According to PET-OMAD-S (machine-learned potential), ordered CdS0.5Se0.5 (P3m1) has a standard entropy at 298.15 K of 80.16 J/(mol K). According to PBEsol, harmonic, at constant volume, BaTmCuFeO5 (P4mm) has a vibrational heat capacity at 298 K from PBEsol harmonic phonon calculations of 188.1 J/(mol K). According to PET-OMAD-S (machine-learned potential), intermetallic LiPdAl2 (Fm-3m) has a lowest optical-branch frequency at the BZ center (negative for an imaginary mode) of 192.2 cm^-1, a mean linear thermal expansivity at room temperature of 14.85 ×10⁻⁶ K⁻¹, a macroscopic Grüneisen parameter at room temperature of 1.754, an isobaric heat capacity Cp at room temperature of 88.92 J/(mol K) and a standard entropy at 298.15 K of 100.08 J/(mol K). At the PBEsol, quasi-harmonic to first order, at constant pressure, with the electrons' part, if any level, yttrium borate (YBO3) (R-3c) shows a PBEsol specific heat at constant pressure at room temperature of 83.0 J/(mol K). According to PBEsol+DMFT at 300 K, paramagnetic, cubic perovskite LaNiO3 (double counting: following, kelvin: 300) has an Eg (DMFT, paramagnetic) of 0.0 eV, a DMFT mass enhancement of 2.8, a DMFT electronic specific heat coefficient per formula unit of 8.1 mJ/(mol K²), a largest persistent on-site moment along one axis in the paramagnetic DMFT solution of 0.3 Bohr magnetons and a largest instantaneous local magnetic moment along one axis from DMFT of 1.32 Bohr magnetons. When LaNiO3 (R-3c) is measured, the band gap is 0 eV (a metal, no gap) and the Sommerfeld coefficient is 11.7 mJ/(mol K²) (on a single crystal). At the GGA-PBEsol level, half-Heusler LiMgP (F-43m) shows a lowest optical-branch frequency at the BZ center (negative for an imaginary mode) of 307.2 cm^-1, a mean linear thermal expansivity at room temperature of 14.17 ×10⁻⁶ K⁻¹, a macroscopic Grüneisen parameter at room temperature of 1.190, an isobaric heat capacity Cp at room temperature of 65.37 J/(mol K) and a standard entropy at 298.15 K of 64.74 J/(mol K). According to r²SCAN, quasi-harmonic to first order, at constant pressure, epsilon-TiH2 (I4/mmm) has a heat capacity at constant pressure at room temperature (r2SCAN) of 29.1 J/(mol K). In experiments on TiH2 (I4/mmm), the heat capacity is 30.3 J/(mol K) (298.15 K). At the a learned potential, quasi-harmonic to first order, at constant pressure, on a structure that the potential relaxed and DFT didn't level, the scandium rhenium carbide ScReC2 (P63/mmc) shows a MLIP-predicted specific heat at constant pressure at room temperature of 68.0 J/(mol K). At the self-consistent phonons (a learned potential corrected by r²SCAN, on DFT's structure as the potential relaxed it when warm) level, chalcopyrite copper indium telluride (CuInTe2) (temperature: 300) shows a vibrational free energy F_vib at room temperature (SCPH, r²SCAN-corrected ML potential) of -55.1 meV per atom, a SCPH vibrational entropy S_vib at room temperature (r2SCAN-corrected potential) of 174.0 J/(mol K), a SCPH stabilisation temperature with a machine-learned force field corrected to the r2SCAN level of 0.0 K and a lattice anharmonicity σ at room temperature (SCPH with an r²SCAN-corrected force field, zero-point effects omitted) of 0.26. Measurements on it find a standard entropy of 180.8 J/(mol K) (298 K, integrated from measured Cp, low-temperature calorimetry). At the GGA-PBEsol level, L12 TiAl3 (Pm-3m) shows a mean linear thermal expansivity at room temperature of 11.63 ×10⁻⁶ K⁻¹, a macroscopic Grüneisen parameter at room temperature of 1.622, an isobaric heat capacity Cp at room temperature of 90.92 J/(mol K) and a standard entropy at 298.15 K of 91.56 J/(mol K). In the lab, TiAl3 (I4/mmm) shows a linear thermal expansion coefficient of 13.5 10⁻⁶/K. In the lab, TiAl3 (γ, I4/mmm) shows a standard entropy of 94.6 J/(mol K) (298 K). In the lab, TiAl3 (I4/mmm) shows a heat capacity of 90.48 J/(mol K) (powder, 298.15 K, adiabatic calorimetry). According to r²SCAN+U+rVV10, harmonic, Hg2CrO5 (P-1) has a high-to-low edge ratio of the lowest vibrational band gap in r2SCAN with a Hubbard U correction (1 if no gap exists) of 1.08, a r2SCAN+U ZPE of 62.7 meV per atom and a phonon entropy at 298 K calculated with r²SCAN+U of 221.6 J/(mol K). At the PBEsol with the coupling to phonons level, uranium trisilicide (USi3) (Pm-3m) shows an electronic specific heat coefficient γ of 8.17 mJ/(mol K²). Measurements on USi3 (Pm-3m) find a Sommerfeld coefficient of 14 mJ/(mol K²). At the PET-OMAD-S (machine-learned potential) level, B20 ruthenium monosilicide (RuSi) shows a lowest optical-branch frequency at the BZ center (negative for an imaginary mode) of 138.2 cm^-1, a mean linear thermal expansivity at room temperature of 5.651 ×10⁻⁶ K⁻¹, a macroscopic Grüneisen parameter at room temperature of 1.212, an isobaric heat capacity Cp at room temperature of 43.88 J/(mol K) and a standard entropy at 298.15 K of 48.26 J/(mol K). At the r²SCAN, harmonic level, rubidium hexafluorotantalate (RbTaF6) (Fm-3m) shows a r2SCAN first phonon gap ω_top/ω_bottom (no gap = 1) of 1.61, a zero-point energy (r2SCAN) of 45.6 meV per atom and a r²SCAN-calculated S_vib at 298 K of 297.6 J/(mol K). According to PET-OMat, harmonic (on a structure that the potential relaxed and DFT didn't), RbCrHfF7 (Cm) (element: Cr) has an upper-to-lower edge frequency ratio of the lowest phonon band gap (machine-learning potential, 1 if no gap) of 1.04, a zero-point energy from a machine-learned potential of 44.2 meV per atom, a vibrational entropy at 298 K from a machine-learning potential of 302 J/(mol K), a MLIP harmonic CV(298 K) of 217 J/(mol K) and a MLIP-predicted mean chromium phonon frequency of 211 cm^-1. According to r²SCAN, quasi-harmonic to first order, at constant pressure, with the electrons' part, if any, lithium hexafluorozirconate (Li2ZrF6) (P-31m) has a heat capacity at constant pressure at room temperature (r2SCAN) of 192.6 J/(mol K). At the PBEsol, quasi-harmonic to first order, at constant pressure level, NdRe6Si2 (I4/mmm) shows a PBEsol specific heat at constant pressure at room temperature of 211.5 J/(mol K). According to self-consistent phonons (a learned potential corrected by PBEsol, on DFT's structure as the potential relaxed it when warm), thorium oxysulfide (ThOS) (P4/nmm) (temperature: 300) has a SCPH phonon entropy at room temperature using a machine-learned potential corrected to PBEsol of 78.6 J/(mol K) and an onset temperature of dynamic stability by SCPH using a PBEsol-corrected machine-learning potential of 0.0 K. Measurements on it find a standard entropy of 76.34 J/(mol K) (PbFCl type, 298.15 K, integrated measured heat capacity). According to PET-OMAD, harmonic (on a structure that the potential relaxed and DFT didn't), the molybdenum beryllium germanide MoBeGe (Cmcm) (element: Ge) has an upper-to-lower edge frequency ratio of the lowest phonon band gap (machine-learning potential, 1 if no gap) of 1.6, a zero-point energy from a machine-learned potential of 58.9 meV per atom, a vibrational entropy at 298 K from a machine-learning potential of 66.0 J/(mol K), a MLIP harmonic CV(298 K) of 60.3 J/(mol K), a MLIP-predicted mean germanium phonon frequency of 185 cm^-1 and a √⟨u²⟩ per Cartesian direction for Ge at T = 298 K (machine-learned force field) of 0.065 Å. According to PET-OMAD, quasi-harmonic to first order, at constant pressure (on a structure that the potential relaxed and DFT didn't), MnP-type nickel germanide (NiGe) has a MLIP-predicted specific heat at constant pressure at room temperature of 47.8 J/(mol K). At the PET-MAD corrected by r²SCAN, by thermodynamic integration level, PdIn (P213) shows a melting temperature Tm of 998 K, a heat of fusion by a potential corrected by DFT of 26.2 kJ/mol and a volume change on fusion from a machine-learning potential with DFT corrections of 6.8 %. When PdIn (CsCl type, Pm-3m) is measured, the melting point is 1285 °C. At the r²SCAN, harmonic level, the lanthanum gold silicide LaAu2Si2 (I4/mmm) (element: Au) shows a r2SCAN first phonon gap ω_top/ω_bottom (no gap = 1) of 1.09, a zero-point energy (r2SCAN) of 29.0 meV per atom, a r²SCAN-calculated S_vib at 298 K of 193.5 J/(mol K), a centroid of the Au-projected phonon DOS calculated with r2SCAN of 69 cm^-1, a r²SCAN average force constant of gold of 70 N/m and a square root of the one-axis MSD of gold atoms at 0 K calculated with the r²SCAN functional of 0.0372 Å. According to GGA-PBEsol, ordered Zr0.5Ti0.5NiSn (P-4m2) has a mean linear thermal expansivity at room temperature of 8.381 ×10⁻⁶ K⁻¹, a macroscopic Grüneisen parameter at room temperature of 1.569, an isobaric heat capacity Cp at room temperature of 70.53 J/(mol K) and a standard entropy at 298.15 K of 90.18 J/(mol K). At the PET-OMAD-S (machine-learned potential) level, antifluorite dicalcium germanide (Ca2Ge) shows a mean linear thermal expansivity at room temperature of 19.31 ×10⁻⁶ K⁻¹, a macroscopic Grüneisen parameter at room temperature of 1.597, an isobaric heat capacity Cp at room temperature of 73.89 J/(mol K) and a standard entropy at 298.15 K of 110.49 J/(mol K).